Simulation summary

r2SCAN+D3(BJ) gives Nb₃MoS₈ (niobium molybdenum sulfide) [R3m] a lowest optical phonon frequency at Γ (imaginary shown as negative) of 73.99 1/cm. DFT-HSE06 gives In(SeH)Se [Pc] a calculated minimum vertical gap between the valence and conduction bands of 1.50 eV and a calculated Eg (with SOC) of 1.49 eV. r2SCAN with spin–orbit coupling gives AgMg₅O₆ (silver magnesium oxide) [C2/m] a m_orb(Ag) for M ∥ [1 0 0.98] of 0.031 μ_B and an orbital moment μL of Ag for b-axis magnetisation of 0.031 μ_B. DFT-HSE06 predicts that K4Na2AsP [P-6m2] has a calculated bandgap energy of 0.89 eV. r2SCAN with spin–orbit coupling gives BeIn₂Se₄ (beryllium indium selenide) [I4̄2m] an Eg (r2SCAN+SOC) of 1.44 eV. DFT-r2SCAN predicts that PbSi₅ (lead silicide) [Fmm2] (at a pressure of 1 GPa) has an atomic volume of 23.8 Å³ per atom. r2SCAN+rVV10 predicts that C₁₀H₁₅Cl [P1̄] has a second-order elastic constant C44 of 7.1 GPa, a second-order elastic constant C55 of 4.1 GPa, a second-order elastic constant C66 of 3.7 GPa, a second-order elastic constant C14 of 0.1 GPa, a second-order elastic constant C15 of -0.5 GPa and a second-order elastic constant C16 of 0.2 GPa. r2SCAN+rVV10 gives a random alloy of In0.489Al0.511As [F-43m] a mixing energy per atom (ΔE_mix) of 10.8 meV per atom, a regular solution parameter Ω of 0.087 eV per shared site, a ρ_calc of 4.78 g/cm³ and an excess volume relative to Vegard's law of -0.4 %. DFT-r2SCAN predicts that intermetallic NbAu₈Al₂ [C2/m] has an electric field gradient Vzz at Nb of 4.02 ×10²¹ V/m², an unsigned quadrupole coupling constant (QCC) of Nb of 31.1 MHz, a highest NQR transition frequency for Nb of 5.16 MHz, an electric field gradient Vzz at Al of 1.81 ×10²¹ V/m² and an Al quadrupolar asymmetry parameter ηQ of 0.80. PBEsol+D3(BJ) predicts that Rb₂SCl₆ [Fm3̄m] has an atomic volume of 24.6 Å³ per atom. HSE06+D3(BJ) gives WMoS2Se2 [P3m1] a calculated minimum direct band gap of 1.836 eV. Experiment gives WMoS2Se2 (alloy, P63/mmc) an optical gap of 1.74 eV (nanostructure, UV-Vis absorbance). r2SCAN0 predicts that CdI2-type tin(IV) selenide has a lattice constant a of 3.810 Å and a cell length c of 6.567 Å. In the lab, it shows a = 3.811, c = 6.137 Å (powder X-ray diffraction).